tetragonal GaPd₅Se (space group P4/mmm, #123)
functional: r²SCAN
bulk modulus: 147 GPa

rhombohedral PaCe₃Ba₃KAs₈ (space group R3̄m, #166)
functional: r²SCAN
bulk modulus: 54 GPa

Pd7AlGe2 (space group I4/mmm)
functional: PET-MAD-S 1.6 (machine-learned potential)
bulk modulus: 152 GPa

AlNb₂C MAX phase (space group P6₃/mmc, #194)
functional: B3LYP
bulk modulus: 163 GPa
observed: bulk modulus 209 GPa (diamond-anvil cell X-ray diffraction)

tetragonal SrCsP (space group P4/nmm, #129)
functional: LDA
bulk modulus: 24 GPa

SrZrO3 (space group Pnma)
functional: r²SCAN
bulk modulus: 160 GPa
observed: bulk modulus 157 GPa (powder, quoted from McKnight et al. and Knight and Bull)

tetragonal Pb₅C₃Ge₂ (space group I4̄m2, #119)
functional: GGA-PBEsol
bulk modulus: 63 GPa

monoclinic Bi₂Ba₆AsN (space group P2₁/c, #14)
functional: r²SCAN+rVV10
bulk modulus: 32 GPa

trigonal IrScBaO₆ (space group P312, #149)
functional: r²SCAN
bulk modulus: 84 GPa

hexagonal Tl (space group P6₃/mmc, #194)
functional: r²SCAN
bulk modulus: 32 GPa
observed: bulk modulus 31 GPa (powder, 295 K, X-ray diffraction in a diamond-anvil cell)

tetragonal PdTh₂ (space group I4/mcm, #140)
functional: r²SCAN
bulk modulus: 86 GPa

orthorhombic BiBa₂As (space group Cmcm, #63)
functional: r²SCAN+rVV10
bulk modulus: 32 GPa

hexagonal Ta₅S₈ (space group P6₃/mmc, #194)
functional: r²SCAN
bulk modulus: 104 GPa

rhombohedral GaFe₃Ta₂As (space group R3m, #160)
functional: r²SCAN
bulk modulus: 223 GPa

Na2Mg(SO3)2·2H2O (space group P-1)
functional: r²SCAN+rVV10
bulk modulus: 34 GPa

monoclinic Pt₈Pd₂Zr (space group C2/m, #12)
functional: r²SCAN
bulk modulus: 236 GPa

orthorhombic Al₆Ni₆Sc (space group Immm, #71)
functional: r²SCAN
bulk modulus: 157 GPa

monoclinic Sn₃ZnBa₃ (space group C2/m, #12)
functional: r²SCAN
bulk modulus: 32 GPa

monoclinic PdZnLa₂O₆ (space group P2₁/c, #14)
functional: r²SCAN
bulk modulus: 160 GPa

orthorhombic GaMgBiS₄ (space group Imma, #74)
functional: r²SCAN
bulk modulus: 73 GPa

hexagonal ordered Mg₀.₆₂₅Hg₀.₃₇₅ (space group P6₃/mcm, #193)
functional: r²SCAN
bulk modulus: 47 GPa

monoclinic AuSiAs (space group C2, #5)
functional: r²SCAN
bulk modulus: 86 GPa

triclinic MgFe₂(PO₄)₂(OH)₂·8H₂O (space group P1̄, #2)
functional: r²SCAN+U
bulk modulus: 54 GPa

cubic InCu₆O₈ (space group Fm3̄m, #225)
functional: r²SCAN
bulk modulus: 150 GPa

Mo2AlGe3 (space group P3212)
functional: r²SCAN
bulk modulus: 179 GPa

hexagonal MgPdSr (space group P6̄m2, #187)
functional: GGA-PBEsol
bulk modulus: 41 GPa

orthorhombic ZrNi₃Y₄O₁₄ (space group Pmna, #53)
functional: r²SCAN+U
bulk modulus: 199 GPa

tetragonal Al₂NiCo (space group I4/mmm, #139)
functional: PET-OMat-S (machine-learned potential)
bulk modulus: 162 GPa

monoclinic BiLa₆As₅ (space group C2/m, #12)
functional: r²SCAN+rVV10
bulk modulus: 68 GPa

monoclinic MoWV₃ (space group C2/m, #12)
functional: r²SCAN
bulk modulus: 232 GPa

cubic ordered PtAl₀.₇₅Ga₀.₂₅Ge (space group P4̄3m, #215)
functional: PET-OMat-S (machine-learned potential)
bulk modulus: 119 GPa

tetragonal CuHoAsO (space group P4/nmm, #129)
functional: r²SCAN
bulk modulus: 91 GPa